First-principles data

| compound | space group | system | method | atomic volume [Å3/atom] | measured |
|---|---|---|---|---|---|
| orthorhombic ordered Cs0.75Na0.25Pb | #63 | - | r²SCAN | 45.3 | volume = 43.46 Å³/atom (diffraction) |
| La2GaTe | R-3m | - | PET-MAD-S 1.6 (machine-learned potential) | 33.0 | - |
| trigonal AlGa3AsSb3 | #156 | +1% biaxial strain in the (0001) plane | r²SCAN | 28.0 | - |
| rhombohedral PtIrTe3 | #166 | - | r²SCAN+rVV10 | 23.7 | - |
| orthorhombic Nb3FeCu | #69 | -1.5% biaxial strain in the (001) plane | PBEsol | 15.4 | - |
| hexagonal Zr2ZnAl3 | #194 | - | PBEsol | 17.0 | - |
| tetragonal TaVSi2As2 | #99 | +2.4% biaxial strain in the (110) plane | HSE06 | 15.6 | - |
| rhombohedral SrLa2TiO6 | #148 | - | r²SCAN | 14.7 | - |